First-principles data

MgMn3Pd4 in Fmmm was studied in r2SCAN, where its shear modulus equals 61.3 GPa, its Young's modulus equals 159 GPa, its Poisson ratio equals 0.30, its density equals 8.52 g/cm³, its hydrostatic bulk modulus equals 131 GPa and its universal anisotropy index equals 1.0. Within r2SCAN, 1:2 ordered perovskite barium magnesium tantalate is found to have a rms displacement at 298 K (Ba, c) of 0.075 Å, a rms displacement at 298 K (Ba, perpendicular to c) of 0.075 Å, a rms displacement at 298 K (Mg, c) of 0.072 Å, a rms displacement at 298 K (Mg, perpendicular to c) of 0.071 Å, a rms displacement at 298 K (Ta, c) of 0.051 Å and a rms displacement at 298 K (Ta, perpendicular to c) of 0.054 Å. amorphous arsenic-antimony-tellurium (35 at.% As, 17 at.% Sb and 48 at.% Te) was studied in a learned potential, where its density equals 5.591 g/cm³, its number density equals 31.129 atoms/nm³ and its mean coordination equals 2.809. Ni3S2(10-11) on top of ZrN(100) was studied in r²SCAN+rVV10, where its work of separation equals 1.96 J/m², its shortest distance across equals 1.94 Å and its contact potential equals 2.54 eV. Within r²SCAN+rVV10, C2HN3PbS in Pbca is found to have an elastic constant (C11) of 21.4 GPa, an elastic constant (C12) of 5.7 GPa, an elastic constant (C13) of 19.2 GPa, an elastic constant (C22) of 61.0 GPa, an elastic constant (C23) of 12.0 GPa and an elastic constant (C33) of 31.3 GPa. Sn3GeO8 in Immm was studied in r²SCAN + spin-orbit coupling, where its undoped Seebeck coefficient with scattering by density of states (900 K) equals -1006 μV/K. Within HSE06 + spin-orbit coupling, InSe3 in P1 is found to have a undoped conductivity over relaxation time (best conducting, 900 K) of 0.0028 ×10¹⁸ per Ω m s, a undoped conductivity over relaxation time (second, 900 K) of 0.0016 ×10¹⁸ per Ω m s and a undoped conductivity over relaxation time (third, 900 K) of 0.00094 ×10¹⁸ per Ω m s. CaF8SrZn2 in I-4 was studied in r2SCAN, where its powder d equals 0.02 pm/V, its largest d with pump and harmonic polarised alike equals 0.03 pm/V and its Miller ratio equals 0.011 pm/V. the GaSb/AlxGa1−xSb (x = 0.375) heterojunction, strained to GaSb (110) was studied in HSE06 + spin-orbit coupling, where its electron barrier from the first layer into the second equals 0.300 eV, its hole barrier from the first layer into the second equals 0.155 eV, its computed first layer's gap equals 0.593 eV and its computed second layer's gap equals 1.047 eV. Within HSE06, the fluorine–fluorine complex (F_O–F_i) in IGZO (InGaZnO4) in P2/m (compositionally ordered alloy) (remark: F_i(+1) can rearrange into a lower defect; F_i can rearrange into a lower defect) is found to have a binding energy (positive if they attract) (F_O(+1) + F_i(+1) → F_O–F_i(+2)) of 0.12 eV. Within r²SCAN+U, Br6Fr2LiPu in Fm-3m is found to have a mean Bader basin volume (Fr) of 44.6 Å³, a mean Bader basin volume (Li) of 4.1 Å³, a mean Bader basin volume (Pu) of 21.1 Å³ and a mean Bader basin volume (Br) of 40.7 Å³. Within HSE06, ScRh6Ir in Fm-3m is found to have a computed band gap of 0.00 eV. germanium diselenide (GeSe2) in P4_2/nmc was studied in HSE06+D3, where its net moment equals 0.00 μB/atom. CaP4 in P2_1/c was studied in r2SCAN, where its elastic constant (C46) equals 1.1 GPa. Within r²SCAN+U and HSE06, MnO13Te6 in R-3 is found to have a strongest infrared line of 310 cm-1, a strongest infrared line's intensity of 2868 km/mol, a total infrared intensity of 19467 km/mol and a highest polar longitudinal frequency of 796 cm-1. Within r²SCAN+rVV10, a-Ta-Ga-Ti-Si-O (cation ratio Ta:Ga:Ti:Si = 38:26:22:14) (remark: a learned potential made the glass; this method failed its lab check; its conductivities tend to be low) is found to have a Allen-Feldman thermal conductivity (100 K) of 0.366 W/(m K), a Allen-Feldman thermal conductivity (150 K) of 0.495 W/(m K), a Allen-Feldman thermal conductivity (200 K) of 0.586 W/(m K), a Allen-Feldman thermal conductivity (250 K) of 0.654 W/(m K), a Allen-Feldman thermal conductivity (400 K) of 0.773 W/(m K) and a Allen-Feldman thermal conductivity (500 K) of 0.813 W/(m K). Ba6O15Ti4 in Pm was studied in r²SCAN+rVV10, where its volume equals 14.3 Å³/atom. FeSi2Zr in Cmce was studied in r2SCAN, where its net moment equals 0.01 μB/atom. Measurements on unstrained ZnSiO3 (C2/c) find a volume of 11.05 Å³/atom (diffraction). Within rigid-ion Morse (force field), ilmenite-type zinc metasilicate (-0.75% strain applied along the [1-100] axis) is found to have a volume of 9.0 Å³/atom. AlPu3 in P4mm ((001) biaxial strain, ε = +1.2%) was studied in PBEsol, where its computed band gap equals 0.00 eV. The (0001) surface of In3W2Se7 in P-6 was studied in r²SCAN+rVV10, where its surface energy equals 0.13 J/m2. O11Te4Y2 in C2/c (T/K = 300) was studied in r2SCAN, where its frequency below which heat is carried (50%) equals 44 cm-1 and its frequency below which heat is carried (90%) equals 145 cm-1. F6MgRh in P312 was studied in r²SCAN shifted to the HSE06 gap, where its refractive index at long wavelengths equals 1.72, its electronic permittivity equals 2.96, its refractive index at 589 nm equals 1.82, its birefringence at long wavelengths equals 0.037, its birefringence at 589 nm equals 0.006 and its onset of direct absorption at 1 per μm equals 2.29 eV. Within r2SCAN, Au4CaScZn2 in R-3m is found to have a mean Bader basin volume (Ca) of 13.1 Å³, a mean Bader basin volume (Sc) of 10.3 Å³, a mean Bader basin volume (Au) of 25.1 Å³ and a mean Bader basin volume (Zn) of 14.2 Å³. Within r²SCAN+U, Tl2CoF4 in C2/m is found to have an electron density of states mass of 1.1 m_e, an effective density of conduction states at 300 K of 3e+19 per cm³, a distance to the next conduction band of its spin of 0.07 eV, a hole mass of 17 m_e, a hole density of states mass of 9.7 m_e and an effective density of valence states at 300 K of 7.6e+20 per cm³. AlC3Mg2Nb6 in Cm was studied in HSE06, where its energy of formation equals -0.49 eV/atom. Conduction-band electrons in Ba2S6ScTa in P2_1/c was studied in r²SCAN + spin-orbit coupling (remark: The undoped crystal's own electrons and holes change the coefficient by 10 μV/K or more up to 10¹⁸ per cm³ at 900 K, and the second set's often at heavier doping and lower temperature too. Those values hang on the gap, and on giving electrons and holes the same relaxation time. r2SCAN usually makes a gap too narrow. HSE06 gives these bands a gap of 1.47 eV), where its Seebeck coefficient at 600 K (doping 1e+18 per cm³) equals -655 μV/K, its Seebeck coefficient at 600 K (doping 1e+19 per cm³) equals -457 μV/K, its Seebeck coefficient at 600 K (doping 1e+20 per cm³) equals -262 μV/K and its Seebeck coefficient at 600 K (doping 1e+21 per cm³) equals -83 μV/K. Ag2Se4Tl2Zr in C2/m was studied in HSE06, where its computed band gap equals 0.89 eV. Within r²SCAN+rVV10, a chemically disordered alloy of CuAlxGa1−xTe2 (x = 0.875) in I-42d is found to have an energy of formation of -0.39 eV/atom. Within r2SCAN, AsNiPd in Pnma is found to have an electrons per atom (filled shells, As 4p) of 3.6 and a band centre from the Fermi level (filled shells, As 4p) of -4.65 eV. amorphous Hf92La8 oxide was studied in r2SCAN (remark: a learned potential made the glass), where its static dielectric constant equals 19.897. Within r2SCAN, MgYZn11 in C2/m is found to have a reflectance (450 nm) of 71 %, a reflectance (550 nm) of 70 %, a reflectance (633 nm) of 67 % and a reflectance (650 nm) of 66 %.